Computed values

| formula | symmetry | functional | remark | formation energy [eV per atom] | experimental value |
|---|---|---|---|---|---|
| tetragonal TlInTe$_2$ | - | r²SCANh | - | -0.53 | - |
| Cd$_2$ZnSe$_3$ | Imm2 | r²SCAN+rVV10 | - | -0.75 | - |
| CaPd2Ga3 | P6/mmm | HSE06 hybrid DFT | - | -0.76 | - |
| Rb$_3$(SH)$_2$(SeH) | P2$_1$/c | r²SCAN+rVV10 | - | -0.88 | - |
| Ta$_3$W$_4$ | R3m | SevenNet-0 (machine-learned potential) | - | -0.22 | - |
| KCuBr2F | P21/m | r²SCAN+rVV10 | - | -1.46 | - |
| MoNi$_2$Zn | P4/mmm | DFT-LDA | doubtful: it includes the strain energy of another functional's geometry | -0.19 | - |
| BiPO$_4$ | Cmcm | RPA@r²SCAN | - | -2.07 | BiPO4 (monoclinic, P21/c): formation enthalpy = -1173 kJ/mol |
| zinc-blende GaN | F$\bar{4}$3m | DFT-LDA | - | -0.76 | GaN (P63mc): formation enthalpy = -100 kJ/mol |
| Rb$_2$Tl$_2$V$_2$O$_7$ | P$\bar{3}$m1 | r²SCAN+U | - | -2.12 | - |
| Si2OSeS2 | P-4n2 | r2SCAN meta-GGA | - | -1.21 | - |
| CaLi | Pm$\bar{3}$m | r2SCAN meta-GGA | - | 0.00 | - |
| CsMnP | P4/nmm | r²SCAN+rVV10 | - | -0.69 | - |
| Nb$_4$AlC$_2$As | P$\bar{6}$m2 | DFT-LDA | doubtful: it includes the strain energy of another functional's geometry | -0.64 | - |
| Ti$_2$In | Cmcm | r2SCAN meta-GGA | - | -0.22 | - |
| K4SeTe | P4/mmm | GGA-PBEsol | - | -1.03 | - |
| Mo$_4$AlGeC$_2$ | P$\bar{6}$m2 | PET-MAD-S 1.6 (machine-learned potential) | - | -0.14 | - |
| RbLi2F3 | I4/mmm | DFT-LDA | - | -3.06 | - |
| VPt$_2$S$_3$Se$_3$ | Cm | rev-vdW-DF2 | - | -0.51 | - |
| SrB$_2$ZrS$_3$O$_3$ | P1 | GGA-PBEsol | - | -2.02 | - |
| β-GeS$_2$ | - | r²SCAN+rVV10 | - | -0.39 | formation enthalpy = -125 kJ/mol (at 298 K, by fluorine bomb calorimetry) |
| HfS$_2$ | P2$_1$/c | GGA-PBEsol | - | -1.55 | - |
| Pb$_3$Ge$_{10}$Te$_{10}$S$_3$ | R3 | r²SCAN+rVV10 | - | -0.15 | - |
| CoSO4 | F-43m | r²SCAN+U | - | -1.42 | CoSO4 (phase not stated): formation enthalpy = -888.3 kJ/mol (298 K) |